compound & space group & case & method & remark & result & experimental value \\
\hline
Tb$_{4}$Co$_{2}$C$_{3}$ & P2/m, monoclinic & - & r2SCAN & - & elastic modulus c$_{46}$ 2.9 GPa & - \\
Zr$_{2}$Co$_{2}$In & P4/mbm, tetragonal & - & PBEsol+DMFT at 600 K with a fixed double counting, paramagnetic & - & energy gap from paramagnetic DMFT 0.0 eV; DMFT mass enhancement 1/Z 1.40; Sommerfeld coefficient γ per formula unit from DMFT 19.1 mJ/(mol K²); largest equal-time local moment along one axis in DMFT 1.47 μB; largest dynamically screened local magnetic moment along a single axis in the paramagnetic phase (DMFT) 0.36 μB & - \\
Sr$_{2}$SnSbP & P2$_{1}$/m, monoclinic & - & HSE06 + SOC & - & Seebeck coefficient S (undoped, DOS scattering, 600 K) -700 μV/K; Seebeck coefficient S (undoped, DOS scattering, 900 K) -471 μV/K & - \\
Ho$_{4}$NiGa$_{12}$ & Im$\bar{3}$m, cubic & - & r2SCAN & - & orbital-resolved DOS at E$_{F}$ for Ho 5d (eV⁻¹ per Ho atom) 0.19; orbital-resolved DOS at E$_{F}$ for Ni 3d (eV⁻¹ per Ni atom) 0.17; orbital-resolved DOS at E$_{F}$ for Ga 4s (eV⁻¹ per Ga atom) 0.050; orbital-resolved DOS at E$_{F}$ for Ga 4p (eV⁻¹ per Ga atom) 0.099 & - \\
C4H14N16O2 & P-1 & - & r²SCAN+rVV10 & - & ΔE$_{hull}$ 263 meV atom⁻¹; cohesive energy per atom 4.15 eV per atom; density 1.72 g/cm³ & - \\
Zr$_{3}$Te$_{2}$S$_{4}$ & P3m1, trigonal & - & HSE06 & - & calculated direct band gap 0.37 eV; calculated band gap with SOC 0.00 eV; density 4.28 g/cm³; energy relative to competing phases 13 meV atom⁻¹ & - \\
BaCoP2O7 & P-1 & (010) surface, ending in O over O and O, from the bulk band edges & r²SCAN+U & - & E$_{vac}$ − E$_{CBM}$ 3.1 eV & - \\
Nb$_{2}$Mo$_{2}$S$_{3}$Se$_{5}$ & P3m1, trigonal & Te$_{Se}$ (site 2 of 5), 1 out of 15 & HSE06 & doubtful: it includes the strain energy of another functional's geometry & substitutional energy 0.6 eV & - \\
Mg$_{4}$Rh$_{2}$AgAu & R$\bar{3}$m, rhombohedral & - & r2SCAN & - & Mg–Au nearest-neighbor distance 2.74 Å; Mg–Rh nearest-neighbor distance 2.74 Å; Mg–Ag nearest-neighbor distance 2.75 Å & - \\
Ni$_{3}$B (trinickel boride) & Pnma, orthorhombic & boron 1s core state, reference: ZrB2, in space group 191 & r2SCAN & - & BE relative to E$_{F}$ 187.65 eV; shift in binding energy -0.25 eV; initial-state BE shift 0.04 eV; relaxation contribution to the binding energy shift -0.29 eV & - \\
ZnInF$_{4}$ & P1, triclinic & - & r2SCAN & - & powder d$_{eff}$ 0.95 pm/V; maximum SHG coefficient d for parallel pump and harmonic polarizations 1.75 pm/V; Miller's rule coefficient Δ 0.090 pm/V & - \\
monoclinic HfO2 & P21/c & Zr on Hf's site next to a vacancy of Hf & HSE06 & the host may rearrange around Zr_Hf–v_Hf(0); the host may rearrange around v_Hf(0) & pair binding energy for neutral pair from neutral constituents (positive if bound) 0.04 eV & - \\
ScHf$_{2}$AlC & P4/mmm, tetragonal & - & r2SCAN & - & N(E$_{F}$) including spin-orbit coupling 0.42 per eV per atom; cohesive energy E$_{c}$ including the spin-orbit interaction 6.06 eV per atom & - \\
Y$_{3}$Cu$_{3}$AlIn$_{2}$ & Ama2, orthorhombic & - & r2SCAN & - & density 6.481 g/cm³; mean nearest-neighbour distance 2.770 Å; lattice parameter a 7.846 Å; cell parameter along the b axis 12.67 Å; cell parameter along the c axis 7.362 Å & - \\
orthorhombic ScGe$_{2}$ (010) on a cubic Rb$_{2}$S (110) substrate & - & - & r²SCAN+rVV10 with HSE06 band edges & this method failed a lab check: a barrier's change between two metals on one substrate & Schottky barrier Φ$_{n}$ 0.85 eV; Schottky barrier Φ$_{p}$ 2.11 eV & - \\
white tin (elemental tin) & - & ε$_{biax}$ = -0.8% in the (100) plane & OFR2 & - & atomic volume 27 Å³ per atom & unstrained Sn (I41/amd): volume = 27.06 Å³/atom (298 K, diffraction) \\
Cs$_{2}$InI$_{5}$ & P4/mmm, tetragonal & - & r²SCAN+SOC & - & formation energy -1.4 eV per atom & - \\
TmMn2 & P63/mmc & (10-11) surface, ending in Mn over Mn and TmMn & r2SCAN & - & E$_{vac}$ − E$_{F}$ 3.5 eV & - \\
ZrTi$_{3}$N & Pm$\bar{3}$m, cubic & - & r2SCAN & - & per-atom electron population of the occupied Zr(4d) states 3.3; zirconium 4d band centre (filled states only, Fermi level at zero) -1.11 eV; per-atom electron population of the occupied Ti(3d) states 2.8; titanium 3d band centre (filled states only, Fermi level at zero) -1.41 eV; per-atom electron population of the occupied N(2p) states 4.2; nitrogen 2p band centre (filled states only, Fermi level at zero) -4.79 eV & - \\
Bi$_{2}$MoSbO$_{8}$ & Cmmm, orthorhombic & - & r²SCAN+U & - & per-atom electron population of the occupied Sb(5s) states 0.8; VBM-referenced center of mass of the occupied Sb 5s partial DOS -8.81 eV; per-atom electron population of the occupied Sb(5p) states 1.1; VBM-referenced center of mass of the occupied Sb 5p partial DOS -5.51 eV; per-atom electron population of the occupied O(2p) states 5.0; VBM-referenced center of mass of the occupied O 2p partial DOS -3.50 eV & - \\
InGa$_{6}$P$_{7}$ & R3m, rhombohedral & ε$_{biax}$ = +2% in the (0001) plane & MACE-MPA-0 (machine-learned potential) & - & strain-induced change in total energy 8.147 meV atom⁻¹; ⟨σ$_{∥}$⟩ (tension positive) 2.925 GPa & - \\
InAl$_{3}$Sb$_{4}$ & P$\bar{4}$3m, cubic & Si$_{Al}$, growth conditions giving the lowest defect formation energy & r²SCAN+rVV10 with HSE06 band edges & further charges may be stable & midgap formation energy 0.89 eV & - \\
film of α-Ti$_{3}$AlC$_{2}$ (0001) on cubic PbTiO$_{3}$ (100) & - & - & r²SCAN+rVV10 & - & shortest interatomic distance across the interface 2.03 Å; interface dipole Δ 1.00 eV & - \\
CoTc2O8 & P-3m1 & - & r²SCAN+U+rVV10 & - & θ$_{CW}$ 18 K & - \\